| Formula | Symmetry | Case | experimental value | Method | Remark | Result |
|---|---|---|---|---|---|---|
| hexagonal Co5Ge2Bi | P63/mmc, hexagonal | - | - | r2SCAN+rVV10 | - | bulk elastic modulus 85 GPa |
| hexagonal Ti4AlC2S | P-6m2, hexagonal | - | - | PBEsol | - | lowest zone-centre optic mode frequency (negative when imaginary) 129.5 cm-1; basal-plane resistivity due to electron-phonon scattering at 300 K 14.85 uOhm cm; c-axis ρe-ph at 300 K 31.57 uOhm cm; EPC constant λ 0.137; electron mean free path λ (300 K) 14.58 nm |
| CdCl2/MoS2 van der Waals heterostructure | - | - | - | r2SCAN+rVV10 | - | binding energy per unit area 12.6 meV/Å²; interlayer spacing 3.36 angstrom; interface dipole (ID) -0.0670 eV |
| tetragonal barium strontium rhodium nitride (BaSrRh2N2) | P-4m2, tetragonal | - | - | r2SCAN | - | real part of the dielectric constant at a wavelength of 633 nm -0.34; dielectric loss factor ε″ at 633 nm wavelength 4.3 |
| cubic iron mononitride (FeN) | F-43m, cubic | (331) slab, outermost layer a half layer of N, subsurface a half layer of Fe and N, from the bulk band edges | - | r2SCAN | - | surface EA 4.93 eV |
| monoclinic KLiGeCl4 | P21/m, monoclinic | - | - | r2SCAN+rVV10 shifted to the HSE06 gap | - | long-wavelength refractive index 1.81; high-frequency relative permittivity 3.28; n at 589 nm 1.86; long-wavelength refractive-index anisotropy 0.082; Δn at 589 nm 0.106; reciprocal dispersive power 24 |
| orthorhombic ordered Rb1.5Na0.5Te | Ibam, orthorhombic | - | - | r2SCAN+rVV10 | - | mean Bader charge on rubidium atoms 0.76 e; mean Bader charge on sodium atoms 0.81 e; mean Bader charge on tellurium atoms -1.54 e |
| Mg8PdIn2 | Immm | - | - | r2SCAN | - | volume-normalized absorption cross section of a small nanosphere in water (400–700 nm) 8.9 μm²/μm³; volume-normalized absorption cross section of a small nanosphere in water (700–1350 nm) 3.5 μm²/μm³ |
| orthorhombic zirconium trialuminide (ZrAl3) | Pmmn, orthorhombic | - | ZrAl3 (I4/mmm): formation enthalpy -206 kJ/mol (at 298 K, by solution calorimetry) | r2SCAN | - | ΔHf -0.48 eV/atom |
| C13H11NO5 | P-1 | - | - | r2SCAN+rVV10 | - | stiffness matrix element C24 -3.0 GPa; stiffness matrix element C25 -0.4 GPa; stiffness matrix element C26 -0.8 GPa; stiffness matrix element C34 4.9 GPa; stiffness matrix element C35 -1.7 GPa; stiffness matrix element C36 0.3 GPa |
| trigonal rubidium bismuth manganese chloride (RbBiMnCl6) | P-31c, trigonal | - | - | r2SCAN+U+rVV10 | - | fully spin-polarised energy range at the top of the valence band 0.37 eV; opposite-spin conduction band edge above the CBM 0.07 eV |
| monoclinic ordered SnTe0.2Se0.8 | C2/m, monoclinic | p-type conduction | - | r2SCAN + spin-orbit coupling | The undoped crystal's own electrons and holes change the coefficient by 10 μV/K or more up to 10¹⁸ per cm³ at 300 K, up to 10¹⁹ at 600 K and up to 10²⁰ at 900 K, and the second set's often at heavier doping and lower temperature too. Those values, of which some even have their sign reversed, hang on the gap, and on giving electrons and holes the same relaxation time. r2SCAN usually makes a gap too narrow. HSE06 gives these bands a gap of 0.14 eV | thermopower at 600 K for a doping level of 1e+18 cm⁻³ -15 μV K⁻¹; thermopower at 600 K for a doping level of 1e+19 cm⁻³ 85 μV K⁻¹; thermopower at 600 K for a doping level of 1e+20 cm⁻³ 142 μV K⁻¹; thermopower at 600 K for a doping level of 1e+21 cm⁻³ 70 μV K⁻¹ |
| SrGa2O4 | P21 | - | - | r2SCAN | - | stiffness matrix element C11 144 GPa; stiffness matrix element C12 68.8 GPa; stiffness matrix element C13 50.9 GPa; stiffness matrix element C22 121 GPa; stiffness matrix element C23 35.4 GPa; stiffness matrix element C33 103 GPa |
| hexagonal molybdenum iron silicide (Mo2Fe3Si) | P63/mmc, hexagonal | - | - | r2SCAN | - | average volume of molybdenum atoms by Bader partitioning 14.8 Å3; average volume of iron atoms by Bader partitioning 11.1 Å3; average volume of silicon atoms by Bader partitioning 13.3 Å3 |
| hexagonal silver nickel selenide (AgNiSe2) | P63/mmc, hexagonal | - | - | r2SCAN | - | lightness (L*) 70; redness (a*) -2; b* value 0.00; C* 2 |
| monoclinic La8Sb4Te3 | C2/m, monoclinic | 121Sb Mössbauer parameters | - | r2SCAN+rVV10 | - | ⟨δ⟩ relative to InSb 1.12 mm/s |